According to GW (G0W0 from PBE), hexagonal LiI has a computed band gap Eg of 6.3 eV. When LiI (P63mc) is measured, the optical gap is 6.12 eV (film, exciton spectrum).

According to DFT (PBE), MoHfSi [F-43m, cubic] has a computed band gap Eg of 0.0 eV.

According to DFT (PBE), rutile SnO2 [P4_2/mnm, tetragonal] has a computed band gap Eg of 0.6 eV. In the lab, it shows a band gap of 3.62 eV (rutile, 298 K).

At the DD-RSH-CAM with spin-orbit coupling level, ZnLaPO [R-3m, rhombohedral] shows a computed band gap Eg of 2.2 eV. Measurements on ZnLaPO (phase not stated) find an optical gap of 1.7 eV (direct allowed; weak absorption tail below 3 eV, assigned with bulk data and calculations, optical absorption).

According to PBEsol+D3(BJ), HgCd3TeS3 [Cm, monoclinic] (remark: doubtful: the gap is so narrow that the bands may be crossed or inverted) has a computed band gap Eg of 0.1 eV.

According to r2SCAN meta-GGA, Mn3Cs2Te4 [Ibam, orthorhombic] has a computed band gap Eg of 2.1 eV.

At the HSE06 hybrid DFT level, Lu2Ba3O5Cl2 [I4/mmm, tetragonal] shows a computed band gap Eg of 5.2 eV.

According to r2SCAN meta-GGA, post-perovskite RuCaO3 has a computed band gap Eg of 0.4 eV. In the lab, RuCaO3 (Pnma) shows a band gap of 0 eV (a metal, no gap).

According to HSE06 hybrid DFT, InLu3O6 [P2_1/c, monoclinic] has a computed band gap Eg of 5.2 eV.

According to HSE06@PBE, MgCsBr3 [P6_3/mmc, hexagonal] has a computed band gap Eg of 5.4 eV.

At the RPBE level, a Ni2GeSi(110) slab [Pmm2, orthorhombic] (d_slab = 6.9 Å) shows a computed band gap Eg of 0.0 eV.

According to r2SCAN meta-GGA, Ru2LaP2 [I4/mmm, tetragonal] has a computed band gap Eg of 0.0 eV. As measured, Ru2LaP2 (I4/mmm) has a band gap of 0 eV (a metal, no gap).

According to HSE06 hybrid DFT, NaKSeS [P6_3mc, hexagonal] has a computed band gap Eg of 1.9 eV.

At the HSE06 hybrid DFT level, Au3LiS2 [Cccm, orthorhombic] shows a computed band gap Eg of 2.1 eV.

According to DFT (PBEsol), InSc2N3 [I4/mmm, tetragonal] has a computed band gap Eg of 0.5 eV.

According to r²SCAN+U, Mn2LiF6 [Pc, monoclinic] has a computed band gap Eg of 0.9 eV.

According to HSE06 hybrid DFT, BaAlSiH [P3m1] has a computed band gap Eg of 1.2 eV.

According to r²SCAN+rVV10, Ca2C3 [C2/m, monoclinic] has a computed band gap Eg of 1.3 eV.

According to r2SCAN meta-GGA, NbRbIF5 [P1, triclinic] has a computed band gap Eg of 2.7 eV.

According to DFT-LDA, B4 ZnO (+0.5% (0001) biaxial strain) has a computed band gap Eg of 0.8 eV. In experiments on unstrained ZnO (P63mc), the band gap is 3.44 eV (0 K).

At the PBE+SOC level, MoWGe2Si2 [P4/mmm, tetragonal] shows a computed band gap Eg of 0.0 eV.

According to HSEsol, SnAg4CaTe4 [P2/m, monoclinic] has a computed band gap Eg of 1.0 eV.

At the DFT (PBE) level, L12 Pt3Ag [Pm-3m] shows a computed band gap Eg of 0.0 eV.

At the DFT (PBE) level, InBiBa2S5 [Cmc2_1, orthorhombic] shows a computed band gap Eg of 1.5 eV. Experiment gives it an optical gap of 1.55 eV (powder, 298 K, diffuse reflectance).